Task: estimate the DFT-r2SCAN result for Pt3PdSr4 (space group Pmm2, no. 25).
Answer: 4d orbital population per Pd atom (occupied states) 9.7, E_F-referenced center of mass of the occupied Pd 4d partial DOS -2.19 eV, 5d orbital population per Pt atom (occupied states) 9.5 and E_F-referenced center of mass of the occupied Pt 5d partial DOS -2.17 eV

Q: What does DFT-r2SCAN give for Mg6Pt5Ag (space group P2/m)?
A: The 5d orbital population per Pt atom (occupied states) is 9.4, the E_F-referenced center of mass of the occupied Pt 5d partial DOS is -3.38 eV, the 4d orbital population per Ag atom (occupied states) is 9.9 and the E_F-referenced center of mass of the occupied Ag 4d partial DOS is -5.64 eV.

Q: What does DFT-r2SCAN give for Hf5Si3 (space group P6_3/mcm, no. 193) (600 K)?
A: The median speed of heat-carrying phonons along the lowest-κ direction is 1.9 km s⁻¹ and the median lifetime of the phonons responsible for heat conduction along the hardest heat-flow direction is 29 ps.

Task: estimate the DFT-r2SCAN result for Rb3P6N11 (space group P4_132, no. 213).
Answer: incompressibility 69 GPa

Q: What does DFT-r2SCAN give for a (1 0 0)-oriented surface of YB6 (space group Pm-3m, no. 221) (outermost layer a half layer of Y, subsurface B)?
A: The isotropic part of the surface stress tensor (positive for tension) is 1.0 N/m.

Q: What does DFT-r2SCAN give for NiCu2BS4 (space group I-4, no. 82)?
A: The volume per atom is 16 Å³ per atom.

Task: estimate the mBJ result for monoclinic wolframite NbScO4.
Answer: calculated E_gap 4.2 eV
In the lab, it shows a band gap of 4.8 eV (monoclinic wolframite-type, powder, UV-vis diffuse reflectance).

Task: estimate the OFR2 result for ordered ZnZr0.5Ti0.5 (space group P4mm, no. 99).
Answer: volume per atom 17 Å³ per atom

Q: What does DFT-r2SCAN give for MnCu3Se2S2 (space group Cmm2, no. 35) (300 K)?
A: The κ_L,a is 4.8 W m-1 K-1, the lattice thermal conductivity along the b axis is 5.3 W m-1 K-1 and the κ_L,c is 5.0 W m-1 K-1.

Q: What does DFT-r2SCAN give for a (0 0 1)-oriented surface of NiTa (space group Cmcm, no. 63) (spin-restricted)?
A: The WF is 4.6 eV.

Q: What does DFT-r2SCAN give for Eu-123 (Cu3EuBa2O7)?
A: The elastic stiffness C44 is 59.2 GPa, the elastic stiffness C55 is 47.3 GPa and the elastic stiffness C66 is 90.7 GPa.

Task: estimate the DFT-PBEsol result for NiAgYB2C (space group I-4m2, no. 119).
Answer: calculated E_gap 0.0 eV

Task: estimate the DFT-r2SCAN result for Mn2CrV (space group Fm-3m, no. 225).
Answer: bare Drude plasma energy 5.04 eV, lowest plasmon frequency 15.29 eV, solar absorptance at zero transmittance 49 %, visible light transmittance of a 10 nm film 20 % and mean interband ε″ (800–2500 nm) 8.1

Task: estimate the r²SCAN+rVV10 result for ZrTeS4 (space group P2/m, no. 10).
Answer: electron effective mass along [010] 0.26 mₑ, electron effective mass m_e* at 15° to [10−1] 0.89 mₑ and electron effective mass m_e* at 22° to [101] 2.4 mₑ

Task: estimate the DFT-PBEsol result for Ga3As2Se (space group P-3m1, no. 164).
Answer: E_form -0.2 eV atom⁻¹

Task: estimate the r²SCAN+U result for GdCeCl3 (space group C2/m, no. 12).
Answer: energy above the convex hull 50 meV atom⁻¹ and mass density 4.65 g/cc